Computed values

| Compound | Space group | System | Theory | Remark | Result | measured |
|---|---|---|---|---|---|---|
| TiSiC₂ | R3m | -1% biaxial strain parallel to (0001) | PET-MAD-S 1.6+D3(BJ) (machine-learned potential) | - | volume 11.4 Å³/atom | - |
| BiAlTe₃ | P6₃mc | - | HSE06 | - | computed band gap 1.47 eV | - |
| PbMg(CO3)2 | R32 | - | r2SCAN | - | volume 11.7 Å³/atom | - |
| BiAu₃S₃ | P-3m1 | - | HSE06 | - | computed least direct gap 1.80 eV | - |
| Ge₃SiO₈ | C2/m | - | r2SCAN | - | computed band gap 3.22 eV | - |
| RbNiSbF₆ | P-1 | - | the learned potential PET-OMATPES, at its own relaxed structure and not DFT's | - | volume in a learned potential, at its own relaxed structure 18.17 Å³ per atom; formation energy in a learned potential, at its own relaxed structures -2.533 eV per atom; energy above rivals in a learned potential, at its own relaxed structures 72 meV per atom | - |
| La₄Th₂C₃ | P-3m1 | - | r²SCAN+rVV10 | - | largest atomic moment 0.04 μB; magnetisation 0.04 T; size of the spin polarisation at Fermi level 33 % | - |
| Ca(OH)Cl·5H₂O | C2 | - | r2SCAN | - | volume 8.2 Å³/atom | - |
| Rb₃Na₂Ni₂F₁₂ | Cm | - | r²SCAN+U | the magnetic order is undecided | net moment 0.05 μB/atom | - |
| Sb2O3 | P21 | - | r²SCAN+rVV10 | - | energy of formation -1.43 eV/atom | Sb2O3 (II, octahedral, Fd-3m): formation enthalpy -166.6 kcal/mol (298 K) |
| Al₅PAs₃Sb | R3m | - | PBE | doubtful | static permittivity 12.0 | - |
| L12 ScGa₃ | - | -2.25% equibiaxial strain in (111), other strain components zero | r2SCAN | - | lowest optical phonon at the zone centre (negative if imaginary) 134.9 cm⁻¹ | - |
| tetradymite-type Bi₂Se₂Te | - | 2D sheet, 2-layer | PBE+D3(BJ) | - | cleavage energy 0.42 J/m2 | - |
| BaC₄O₄ | I4₁/a | - | r2SCAN | - | volume 13.5 Å³/atom | BaC4O4 (I4/mcm): volume 13.94 Å³/atom (diffraction) |
| LuWRe | Imma | - | linear response in PBEsol | - | electron-phonon coupling λ 0.24 | - |
| NaZn₃AlS₅ | Pmn2₁ | - | r²SCAN+rVV10 | - | computed band gap 2.50 eV | - |
| Ni₂Be₂Cd | I4/mmm | - | r2SCAN | - | net moment 0.00 μB/atom | - |
| GaSe doped to 10^16.55 cm⁻³ with cadmium and grown at 900 °C with the anion chemical potential a fraction 1 of the way from the anion-poor to the anion-rich limit | - | - | VASP (PBEsol with hybrid band edges) | - | log10 of the holes per cm³ 15.30; log10 of the compensating charge per cm³ 16.55; supersaturation -0.510 eV | - |
| NiV(OH)₆ | R3 | - | r²SCAN+U+rVV10 | - | largest atomic moment 1.69 μB; magnetisation 0.34 T; lead of parallel spins over the best other order 6 meV per magnetic atom | - |
| CsCaCu₃F₁₂ | R-3m | - | r2SCAN | - | energy of formation -2.31 eV/atom | - |
| B11 ZrAg | - | - | SevenNet-0 (machine-learned potential) | - | energy of formation -0.11 eV/atom | - |
| monoclinic InSe | C2/m | 2D sheet, 2-layer | r²SCAN+D3(BJ) | - | cleavage energy 0.41 J/m2 | - |
| HfTaC₂ | P4/mmm | - | revPBE | - | volume 11.9 Å³/atom | - |
| L12 HfIr₃ | - | +2.4% biaxial strain parallel to (001) | r2SCAN | - | volume 15.7 Å³/atom | unstrained HfIr3 (Pm-3m): volume 15.23 Å³/atom (diffraction) |
| β-Ta2H | C222 | - | r2SCAN | - | energy of formation -0.19 eV/atom | Ta2H (phase not stated): formation enthalpy -32.6 kJ/mol (single crystal, 298 K) |
| VWC | Pmn2₁ | - | PBEsol | - | lattice constant a 2.930 Å; lattice constant b 5.112 Å; lattice constant c 4.580 Å; density 11.95 g/cm³; mean distance to the nearest neighbour 2.029 Å | - |
| Sc₂RuHg₃ | P4/mmm | - | r2SCAN | - | volume 20.4 Å³/atom | - |
| Li₃NbO₄ | Pmmn | - | HSE06 | - | volume 10.4 Å³/atom | Li3NbO4 (C2/m): volume 9.39 Å³/atom (20 K, diffraction) |
| BaPaNi₂P₂ | P-3m1 | wavelength: 633, thickness: 10 | r²SCAN, for the best-conducting or the mean polarisation | - | energy of the lowest plasmon for the best-conducting or the mean polarisation 13.21 eV | - |
| Cu3VSe3S | R3m | - | PBE | doubtful | static permittivity 8.3 | - |
| GaS | P-6m2 | 2D sheet, thickness 1 layer | MACE-MPA-0+D3(BJ) (machine-learned potential) | - | cleavage energy 0.33 J/m2 | - |
| Ca₂BiCl | R-3m | gap: own, wavelength: 2000, thickness: 500 | r²SCAN+rVV10 | - | birefringence at 2000 nm 0.084 | - |